DFT results

## orthorhombic Y₃Ge (yttrium germanide) (Cmcm, no. 63)
DFT-r2SCAN results
magnetic moment: 0.0 μ_B/atom

## stannite copper zinc germanium sulfide (I4̄2m, no. 121)
DFT-r2SCAN results
enthalpy of formation: -0.6 eV atom⁻¹

## cubic Zr₃Pt₃As₄ (zirconium platinum arsenide) (I4̄3d, no. 220)
DFT-r2SCAN results
shear elastic modulus: 44.6 GPa
Young's modulus: 122 GPa
Poisson's ratio (μ): 0.37
density: 10.4 g/cm³
K: 153 GPa
A^U: 0.26

## orthorhombic intermetallic ZrFeAl₃ (Pnma, no. 62)
DFT-r2SCAN results
elastic constant C44: 92.1 GPa
elastic constant C55: 50.4 GPa
elastic constant C66: 72.9 GPa

## La4Te3 (C2/m)
DFT-HSE06 results
largest unsigned sphere-projected magnetic moment among lanthanum sites: 0.18 μB

## Y2Al2GeSi (Amm2)
DFT-r2SCAN results
plasma energy: 4.17 eV
rms electron group velocity at EF: 6.93 ×10⁵ m/s
ρ·λ: 20.6 ×10⁻¹⁶ Ω m²
lowest Drude plasma frequency: 3.21 eV
largest intraband plasma frequency: 4.87 eV
resistivity–mean free path product along the best axis: 14.2 ×10⁻¹⁶ Ω m²

## monoclinic Na₃Ca₂PuO₆ (sodium calcium plutonium oxide) (C2/m, no. 12)
r2SCAN+U results
Pu magnetic moment: 2.79 μB

## orthorhombic Bi₃Sb (bismuth antimonide) (Pmm2, no. 25)
r2SCAN+rVV10 results
imaginary dielectric function ε2 (interband only) at 0.5 eV: 128
imaginary dielectric function ε2 (interband only) at 0.75 eV: 87
imaginary dielectric function ε2 (interband only) at 1 eV: 72
imaginary dielectric function ε2 (interband only) at 1.25 eV: 54
imaginary dielectric function ε2 (interband only) at 1.5 eV: 47
imaginary dielectric function ε2 (interband only) at 2 eV: 44

## rhombohedral PdSc₃O₆ (palladium scandium oxide) (R3̄, no. 148)
DFT-r2SCAN results
electron band mass: 12.00 mₑ

## hexagonal intermetallic Zn₂GaAl₃ (P6₃/mmc, no. 194)
DFT-r2SCAN results
Re εr at 633 nm wavelength: -61
ε2 at 633 nm: 30

## orthorhombic intermetallic Nb₄VMo₃ (Pmmm, no. 47)
DFT-r2SCAN results
remark: metallic, and in good metals electrons carry most of the heat
Pugh's ratio B/G: 2.80
longitudinal acoustic velocity: 5.70 km s⁻¹
transverse wave speed cT: 2.80 km s⁻¹
average speed of sound: 3.15 km s⁻¹
θD: 368 K
minimum phonon thermal conductivity: 0.97 W/(m·K)

## tetragonal MgHgSi₂P₄ (I4̄, no. 82), holes in the valence band
HSE06 with spin–orbit coupling results
peak τ-scaled power factor σS²/τ at room temperature: 42 ×10¹⁰ W/(m K² s)
peak τ-scaled power factor σS²/τ at 600 K: 71 ×10¹⁰ W/(m K² s)
peak τ-scaled power factor σS²/τ at 900 K: 80 ×10¹⁰ W/(m K² s)

## MnFeZnGa (I-4m2)
DFT-r2SCAN results
imaginary dielectric function ε2 (interband only) at 0.5 eV: 30
imaginary dielectric function ε2 (interband only) at 0.75 eV: 28
imaginary dielectric function ε2 (interband only) at 1 eV: 22
imaginary dielectric function ε2 (interband only) at 1.25 eV: 19
imaginary dielectric function ε2 (interband only) at 1.5 eV: 19
imaginary dielectric function ε2 (interband only) at 2 eV: 16

## monoclinic GdTbCl₆ (gadolinium terbium chloride) (C2, no. 5)
r2SCAN+rVV10 results
hole mass 4° off the ab-plane normal: 0.83 mₑ
effective hole mass parallel to b: 3.7 mₑ
hole mass 4° off the a-axis: 3.9 mₑ

## trigonal Y₃SBr₇ (P3m1, no. 156)
r2SCAN with spin–orbit coupling results
spin splitting ΔEVB: 6 meV
valence-band spin-splitting coefficient α: 0.08 eV Å
CB spin splitting: 0.00 meV

## rhombohedral PtS₂ (platinum disulfide) (R3̄m, no. 166)
r2SCAN+rVV10 results
shear elastic modulus: 28.6 GPa
Young's modulus: 71.7 GPa
Poisson's ratio (μ): 0.26
density: 7.45 g/cm³
K: 28.2 GPa
A^U: 6.2
experiment: PtS2 (hexagonal, P-3m1): density = 7.85 g/cm³ (298 K)

## BaPtF (R-3m)
r2SCAN with spin–orbit coupling results
remark: The undoped crystal's own electrons and holes change the coefficient by 10 μV/K or more up to 10¹⁹ per cm³ at 600 K and up to 10²⁰ at 900 K, and the second set's often at heavier doping and lower temperature too. Those values, of which some even have their sign reversed, hang on the gap, and on giving electrons and holes the same relaxation time. r2SCAN usually makes a gap too narrow. HSE06 gives these bands a gap of 0.75 eV
relaxation-time-normalized electrical conductivity of the undoped crystal at room temperature: 0.00041 ×10¹⁸ per Ω m s
relaxation-time-normalized electrical conductivity of the undoped crystal at 600 K: 0.11 ×10¹⁸ per Ω m s
relaxation-time-normalized electrical conductivity of the undoped crystal at 900 K: 0.84 ×10¹⁸ per Ω m s

## monoclinic CoPtIr₂Ge₂Si₆ (Pm, no. 6), -1% (001) biaxial strain
r2SCAN+SOC results
V/N: 15 Å^3/atom

## orthorhombic Si₂(CN₂)N₂ (Aea2, no. 41), substitutional As on the Si site
r2SCAN with HSE06 band edges results
remark: further charges may be stable
number of unpaired spins in charge state +1: 0.00
number of unpaired spins in charge state 0: 1
number of unpaired spins in charge state -1: 0.00

## melt-quenched amorphous Zr₂Al₂O₇, Li at an interstitial site, average over sites
DFT-HSE06 results
remark: this method failed its lab check; a learned potential made the glass; the carrier often lies away from the defect
charge-state transition level (0/+) referenced to the VBM: 4.53 eV
charge-state transition level (0/+) under the CBM: 0.74 eV

## tetragonal La₂IrGaSb (lanthanum iridium gallium antimonide) (P4/mmm, no. 123), in the La₂CoGaSb lattice
vdW-DF-cx results
mean density of states in a window of roughly ±0.2 eV centred on EF: 0.449 states/eV per atom

## Ca4TbO(BO3)3 (Cm), at 300 K
DFT-r2SCAN results
κL along a in a single 100 nm grain: 1.3 W/(m·K)
κL along b in a single 100 nm grain: 1.2 W/(m·K)

## trigonal Pb₆S₃Se₂Te (P3m1, no. 156)
HISS results
calculated band gap: 1.6 eV

## Pt2TaGa (P63/mmc)
DFT-r2SCAN results
tantalum electric field gradient (Vzz): -25.6 ×10²¹ V/m²
electric field gradient asymmetry η at the tantalum nucleus: 0.00
absolute value of the nuclear quadrupole coupling constant of tantalum: 1966 MHz
highest-frequency Ta NQR line: 421 MHz
gallium electric field gradient (Vzz): 12.1 ×10²¹ V/m²
electric field gradient asymmetry η at the gallium nucleus: 0.00

## gamma-Nb4N3 (I4/mmm), Ir substituting for Nb (5-fold site), 1 in 20
DFT-r2SCAN results
substitution energy: 3.4 eV

## LaYTe3 (Cmcm)
DFT-r2SCAN results
V/N: 34 Å^3/atom

## Fddd Ag₂SO₄(001) covered by R3̄m YOF(0001)
r2SCAN+rVV10 results
work of separation W_sep: 0.57 J m-2
minimum interfacial distance: 2.25 Å
interface dipole barrier: -0.18 eV

## zeolite Li-ABW (LiAlSiO₄·H₂O)
r2SCAN shifted to the HSE06 gap results
index of refraction along a at a wavelength of 589 nm: 1.51
refractive index nb at 589 nm: 1.51
index of refraction along c at a wavelength of 589 nm: 1.53

## hexagonal Pr₂Co₇B₃ (praseodymium cobalt boride) (P6/mmm, no. 191)
DFT-r2SCAN results
V/N: 12 Å^3/atom
experiment: volume = 12.15 Å³/atom (diffraction)

## KHg2UCl6 (Fm-3m)
DFT-HSE06 results
calculated band gap: 1.8 eV

## orthorhombic TiNb₇N₁₂ (titanium niobium nitride) (Pmm2, no. 25)
DFT-r2SCAN results
bulk modulus B: 322 GPa

## monoclinic Mg₁₆Al₁₂Si (magnesium aluminum silicide) (Cm, no. 8)
DFT-r2SCAN results
density of states at the Fermi level: 0.37 per eV per atom